At the r2SCAN+rVV10 level, Al2SrBa in Cmcm, no. 63 shows an E_coh of 3.15 eV/atom and a mass per unit volume of 2.93 g/cc.
According to r2SCAN+rVV10, BaCuNpSe4 in P21/m has an E_coh of 4.61 eV/atom, a mass per unit volume of 7.08 g/cc and a formation energy per atom including spin-orbit coupling of -1.445 eV/atom.
According to DFT-r2SCAN, MgCa4Sr5 in P4/mmm, no. 123 has an E_coh of 1.89 eV/atom and a mass per unit volume of 2.19 g/cc.
According to DFT-r2SCAN, Ni6Ba8N7 in C2/c, no. 15 has an E_coh of 4.29 eV/atom and a mass per unit volume of 5.67 g/cc.
At the r2SCAN+rVV10 level, ScCe2Tl3S6 in C2/m, no. 12 shows an E_coh of 4.84 eV/atom, a mass per unit volume of 5.94 g/cc and a formation energy per atom including spin-orbit coupling of -1.595 eV/atom.
According to DFT-r2SCAN, PdAmI4O12 in P1, no. 1 has an E_coh of 3.21 eV/atom, a mass per unit volume of 5.98 g/cc and a formation energy per atom including spin-orbit coupling of -0.677 eV/atom.
According to AFQMC, RbNa2F3 in Immm has an E_coh of 3.831 eV/atom.
According to DFT-r2SCAN, cubic PuBaO3 has an E_coh of 6.05 eV/atom, a mass per unit volume of 8.41 g/cc and a formation energy per atom including spin-orbit coupling of -3.321 eV/atom. Measurements on it find a density of 8.52 g/cm³ (cubic). Measurements on PuBaO3 (Pnma) find a formation enthalpy of -1661 kJ/mol (a second-law value, by Knudsen-cell mass spectrometry).
At the AFQMC level, SrNaAs in F-43m, no. 216 shows an E_coh of 2.880 eV/atom.
According to DFT-r2SCAN, BaCa2Ag in P4/mmm has an E_coh of 2.38 eV/atom and a mass per unit volume of 3.57 g/cc.
At the r2SCAN+rVV10 level, NpBeCsTe3 in P2_1/m, no. 11 shows an E_coh of 3.90 eV/atom, a mass per unit volume of 5.68 g/cc and a formation energy per atom including spin-orbit coupling of -0.983 eV/atom.
At the r2SCAN+rVV10 level, Ba2AlNpTe5 in Cmc21 shows an E_coh of 4.34 eV/atom, a mass per unit volume of 6.00 g/cc and a formation energy per atom including spin-orbit coupling of -1.466 eV/atom.